{"compound": "hexaboron monoxide", "space_group": "R-3m, rhombohedral", "method": "r²SCAN", "ε_s": 6.3}
{"compound": "monolayer PtSe2 on CoSi2(110)", "method": "r²SCAN+rVV10", "rigid work of separation [J/m²]": 0.935, "vertical distance between the monolayer and the surface [Å]": 2.37, "WF of the contact [eV]": 5.05, "sheet-induced vacuum level shift [eV]": -0.121}
{"compound": "GaW5Ta6", "space_group": "Immm, orthorhombic", "method": "r²SCAN", "450 nm reflectance [%]": 51, "550 nm reflectance [%]": 55, "633 nm reflectance [%]": 59, "650 nm reflectance [%]": 59}
{"compound": "ordered Cd0.6Zn0.4Te0.2Se0.8", "space_group": "Imm2, orthorhombic", "method": "r²SCAN + spin-orbit coupling", "spin splitting ΔE_VB [meV]": 4, "α (VB spin splitting) [eV Å]": 0.41, "magnitude of the conduction-band spin splitting [meV]": 0.00, "spin-splitting coefficient α_CB [eV Å]": 0.07}
{"compound": "Al3NiSc3Si2", "space_group": "P-62m, hexagonal", "method": "HSE06", "electronic density of states near the Fermi level (within about 0.2 eV) [states/eV per atom]": 0.331}
{"compound": "RhYSr3O6", "space_group": "R-3c, rhombohedral", "system": "electron transport", "method": "HSE06 + spin-orbit coupling", "thermoelectric power (TEP) at 900 K with doping of 1e+18 per cubic centimetre [μV K⁻¹]": -852, "thermoelectric power (TEP) at 900 K with doping of 1e+19 per cubic centimetre [μV K⁻¹]": -653, "thermoelectric power (TEP) at 900 K with doping of 1e+20 per cubic centimetre [μV K⁻¹]": -455, "thermoelectric power (TEP) at 900 K with doping of 1e+21 per cubic centimetre [μV K⁻¹]": -257}
{"compound": "Ni2ZrAl", "space_group": "Fm-3m", "method": "r²SCAN", "K_0 [GPa]": 164}
{"compound": "barringerite (diiron phosphide)", "method": "r²SCAN", "volume [Å^3/atom]": 10.9, "measured": "volume = 11.42 Å³/atom (85 K, diffraction)"}
{"compound": "ordered Mg0.5Zn0.5S", "space_group": "Pmc2_1, orthorhombic", "system": "(010)-oriented surface, top layer ZnS, then MgS, from the bulk band edges", "method": "r²SCAN", "CBM depth below vacuum [eV]": 3.63}
{"compound": "BP(100)/GdNbO4(110)", "method": "r²SCAN+rVV10 with HSE06 band edges", "remark": "4f levels left out", "VBO (BP − GdNbO4) [eV]": 3.50, "CBO (BP − GdNbO4) [eV]": 0.258}
{"compound": "Co6BSn2", "space_group": "Fm-3m", "method": "r²SCAN", "volume [Å^3/atom]": 11.7}
{"compound": "Be3SiAs2Te2", "space_group": "Pmma", "method": "r²SCAN+rVV10", "shear modulus of elasticity [GPa]": 51, "elastic modulus (E) [GPa]": 124}
{"compound": "C12H19NO3", "space_group": "P1, triclinic", "method": "r²SCAN+rVV10", "shear modulus of elasticity [GPa]": 3.2, "elastic modulus (E) [GPa]": 8.8, "Poisson's ratio": 0.37, "ρ [g cm⁻³]": 1.26, "modulus of hydrostatic compression [GPa]": 10.9, "universal anisotropy": 2.9}
{"compound": "Bi5Rh2Mg4", "space_group": "P2/m, monoclinic", "method": "r²SCAN", "absorption cross section per unit volume of a small sphere in water from 400 to 700 nm [μm²/μm³]": 17, "absorption cross section per unit volume of a small sphere in water from 700 to 1350 nm [μm²/μm³]": 3.3}
{"compound": "NiTaB", "space_group": "Cmcm, orthorhombic", "system": "(110)-oriented surface, top layer Ta, then Ni", "method": "r²SCAN", "workfunction [eV]": 3.98}
{"compound": "TlTaSe3", "space_group": "Pnma", "method": "r²SCAN+rVV10", "closest Ta–Se contact distance [Å]": 2.37, "closest Tl–Se contact distance [Å]": 3.20}
{"compound": "Ga6VTi5", "space_group": "Immm, orthorhombic", "system": "neutral missing Ga atom (next to 4 Ga, 6 Ti and 2 V), pure-element reservoirs, 36-atom supercell", "method": "HSE06", "remark": "doubtful: it includes the strain energy of another functional's geometry", "E_form [eV]": 2.83}
{"compound": "beta-vanadia", "space_group": "P2_1/m, monoclinic", "system": "substitutional F on the O site, Wyckoff position 2e at (0.68, 0.25, 0.0), chemical potentials fixed by the host's decomposition products", "method": "r²SCAN+rVV10 with HSE06 band edges", "remark": "further charges may be stable", "midgap formation energy [eV]": -0.49}
{"compound": "hafnium disulphide", "space_group": "Fd-3m, cubic", "system": "substitutional Nb on the Hf site", "method": "r²SCAN with HSE06 band edges", "number of unpaired electrons in the +1 charge state": 0.00, "number of unpaired electrons in the 0 charge state": 1, "number of unpaired electrons in the -1 charge state": 2}
{"compound": "TmFe2Te4", "space_group": "P-3m1", "system": "double counting: fixed, bands: pbesol, kelvin: 600", "method": "PBEsol+DMFT at 600 K with a fixed double counting", "remark": "4f levels left out; 4f moments left out", "smaller of the magnetic-ion shares of the valence and conduction band edge states in DMFT, taken as 0 when no gap exists or a wide band sets it [%]": 0.00, "mean long-time local moment on iron in dynamical mean-field theory [μB]": 2.90}
{"compound": "SnGaMg", "space_group": "I4mm, tetragonal", "method": "r²SCAN", "unscreened Drude plasma energy [eV]": 9.70, "lowest principal unscreened plasma frequency [eV]": 8.17, "energy of the lowest plasmon mode [eV]": 13.13, "plasmonic quality factor −ε_1/ε_2 at 633 nm": 1.3, "solar-weighted absorptance of an optically thick sample [%]": 15, "visible light transmission (VLT) through a 10 nm film [%]": 10}
{"compound": "Bi2TlK3Se6", "space_group": "C2/m, monoclinic", "method": "r²SCAN+rVV10", "calculated VBM–CBM gap [eV]": 1.05}
{"compound": "C13H14BN3O", "space_group": "P1, triclinic", "method": "r²SCAN+rVV10", "calculated lowest direct bandgap [eV]": 4.91}
{"compound": "MnY2F8", "space_group": "C2/m, monoclinic", "method": "HSE06", "largest absolute integrated magnetization in any Mn atomic sphere [μB]": 4.39}
{"compound": "Ru3Nb", "space_group": "P6_3/mmc, hexagonal", "method": "r²SCAN", "calculated VBM–CBM gap [eV]": 0.00, "measured": "Ru3Nb (phase not stated): band gap = 0 eV (a metal, no gap)"}
{"compound": "Cu2TeCl6", "space_group": "R-3", "method": "r²SCAN+rVV10", "closest Cu–Cl contact distance [Å]": 2.21, "closest Te–Cl contact distance [Å]": 2.59}
{"compound": "YCN2F", "space_group": "P2_1/m, monoclinic", "system": "missing N atom, Wyckoff position 2e at (0.56, 0.25, 0.78), chemical potentials fixed by the host's decomposition products", "method": "r²SCAN with HSE06 band edges", "remark": "further charges may be stable", "defect formation energy ΔH_D,q (q = +1, E_F = E_V) [eV]": -0.68, "defect formation energy ΔH_D,q (q = 0, E_F = E_V) [eV]": 3.07, "defect formation energy ΔH_D,q (q = -1, E_F = E_V) [eV]": 7.23}
{"compound": "AlMnKH6", "space_group": "P-6m2, hexagonal", "method": "r²SCAN", "volume [Å^3/atom]": 10.3}
{"compound": "strontium borophosphate", "space_group": "P3_121, trigonal", "system": "neutral interstitial He, pure-element reservoirs, 24-atom supercell", "method": "mBEEF", "remark": "doubtful: it includes the strain energy of another functional's geometry", "E_form [eV]": 1.00}
{"compound": "AlV3C2", "space_group": "P6_3/mmc, hexagonal", "method": "r²SCAN", "K_0 [GPa]": 211}
{"compound": "InCa4Si3", "space_group": "Pmm2, orthorhombic", "method": "r²SCAN", "real part of the dielectric function at 633 nm": 8.1, "imaginary permittivity ε″ at 633 nm": 13}
{"compound": "Co3O5F", "space_group": "P2/m, monoclinic", "method": "HSE06", "calculated lowest direct bandgap [eV]": 0.58}